| compound | symmetry | system | theory | remark | result | measured |
|---|---|---|---|---|---|---|
| RbCaInCl4 | I4mm, #107 | - | r2SCAN+rVV10 | - | principal component of the electric field gradient at the rubidium site -3.10 ×10²¹ V/m²; rubidium electric field gradient (EFG) asymmetry parameter 0.00; magnitude of the Rb quadrupole coupling constant 10.0 MHz; Rb NQR frequency ν_NQR (highest line) 5.01 MHz; principal component of the electric field gradient at the calcium site 0.59 ×10²¹ V/m²; calcium electric field gradient (EFG) asymmetry parameter 0.00 | - |
| rock-salt CaO | Fm-3m | Sb substituting for Ca, 1 in 16 | LDA | doubtful: it includes the strain energy of another functional's geometry | ΔE_sub 7.13 eV | - |
| Y4AuInO | Cmcm | - | r²SCAN | - | volume-normalized absorption cross section of a small nanosphere in water (400–700 nm) 22 μm²/μm³; volume-normalized absorption cross section of a small nanosphere in water (700–1350 nm) 4.7 μm²/μm³ | - |
| BaAu2O4 | I4_1/a, #88 | - | r2SCAN+SOC | The holes are so heavy that they may hop rather than move in bands, which the calculation assumes | electrical conductivity per relaxation time σ/τ of the undoped material at 900 K 0.00019 ×10¹⁸ per Ω m s | - |
| LaNb(PO4)2(SO4) | Cc, #9 | - | r²SCAN | - | bulk-to-shear modulus ratio 2.44; longitudinal acoustic velocity 5.49 km/s; transverse speed of sound 2.82 km/s; average elastic wave velocity v_m 3.16 km/s; Debye temperature (Θ_D) 375 K; lower limit of lattice thermal conductivity 0.98 W/m-K | - |
| Fe2AuAl3 | P4/mmm, #123 | - | r²SCAN | - | slope of ln(magnetic moment) vs. ln(volume) 2.91; bulk modulus under hydrostatic loading 127 GPa | - |
| AgTi2(PO4)3 | R-3c | holes | r2SCAN+SOC | - | (S²σ/τ)_max at T = 300 K 8.6 ×10¹⁰ W/(m K² s); (S²σ/τ)_max at T = 600 K 12 ×10¹⁰ W/(m K² s); (S²σ/τ)_max at T = 900 K 11 ×10¹⁰ W/(m K² s) | - |
| ZnPt2In | Pmm2, #25 | +0.5% isotropic strain within the (010) plane | HSE06 | - | mean atomic volume 16.2 Å3/atom | - |
| Cu2Al6O5(BO3)4 | Cm, #8 | (10-1) facet | r²SCAN | may be polar | surface energy γ 0.95 J/m² | - |
| iron(III) niobate (FeNbO4) | C2/m, #12 | - | r2SCAN+U | - | mean atomic volume 12.8 Å3/atom | volume = 12.11 Å³/atom (diffraction) |
| α-potassium bifluoride | - | - | BEEF-vdW, with its ensemble's spread | - | E_f -2.34 eV atom⁻¹ | formation enthalpy = -927.7 kJ/mol (298.15 K) |
| SrPt2SnAs | P2_1/m, #11 | (010) facet, 4.5 Å thin film | HSE06 | - | electron work function 3.58 eV | - |
| YIG (YIG) | - | - | PBEsol | - | unit-cell parameter a 12.242 Å | a = 12.375 Å (cubic garnet, powder X-ray diffraction) |
| SnNS3 | R-3, #148 | under uniaxial strain of -2.4% in the [11-20] direction | rev-vdW-DF2 | - | density of states within about 0.2 eV of the Fermi energy 0.245 states/eV per atom; energy relative to the unstrained structure 0.654 meV/atom; uniaxial stress σ (positive in tension) -0.450 GPa | - |
| ScIr2/AlGaN2(0001) interface | - | - | r²SCAN | - | interfacial energy per unit area (γ_int) 1.00 J/m² | - |
| Y4Sb3Te | Pmmm | - | r2SCAN+rVV10 | - | imaginary part of the interband dielectric function at 3 eV 10; imaginary part of the interband dielectric function at 5 eV 10 | - |